LDA predicts that ZB gallium monoarsenide (+1.2% uniaxial strain along [110]) has a volume of 22 Å³ per atom. Measurements on unstrained GaAs (F-43m) find a volume of 22.59 Å³/atom (diffraction). r2SCAN+rVV10 predicts that Pd3SrCsSb3 (Pmmm, #47) has a volume of 27 Å³ per atom. PET-MAD-S 1.6 (machine-learned potential) predicts that Hf2Au (I4/mmm) has a volume of 20 Å³ per atom. In experiments on Hf2Au (I4/mmm), the volume is 20.19 Å³/atom (diffraction). HSE06 predicts that AcRbS2 (R-3m, #166) has a volume of 33 Å³ per atom. PET-OMat-S (machine-learned potential) predicts that antifluorite dipotassium telluride (at 3 GPa) has a volume of 40 Å³ per atom. In the lab, K2Te (Fm-3m) at ambient pressure shows a volume of 45.15 Å³/atom (diffraction). PET-MAD-S 1.6 (machine-learned potential) predicts that Nb4Si2CN (P-3m1, #164) has a volume of 14 Å³ per atom. Stillinger-Weber (force field) predicts that zinc-blende CdTe (F-43m) (-0.5% biaxial strain in the (110) plane) has a volume of 34 Å³ per atom. Measurements on unstrained CdTe (F-43m) find a volume of 34.01 Å³/atom (diffraction). r2SCAN predicts that ordered In0.5Ga0.5N (Pna2_1, #33) has a volume of 13 Å³ per atom. r2SCAN gives AlRe2Ta4Ge (P4/mmm, #123) (no spin) a volume of 16 Å³ per atom. PET-OMat-S (machine-learned potential) gives Al3P2As (P3m1, #156) a volume of 22 Å³ per atom. PBEsol predicts that ThYP2 (I4_1/amd, #141) has a volume of 23 Å³ per atom. r2SCAN+U gives BaCo2O4 (Imm2) a volume of 15 Å³ per atom. r2SCAN predicts that AlCoCu2O4 (P2/m, #10) has a volume of 10 Å³ per atom. r2SCAN predicts that alpha-elemental tin (Fd-3m, #227) (+1% biaxial strain in the (001) plane) has a volume of 36 Å³ per atom. Measurements on unstrained Sn (Fd-3m) find a volume of 34.19 Å³/atom (diffraction). r2SCAN+D4 predicts that U2HgO7 (R3m, #160) has a volume of 13 Å³ per atom. MACE-MPA-0 (machine-learned potential) predicts that YAgCs2Cl6 (Fm-3m, #225) has a volume of 32 Å³ per atom.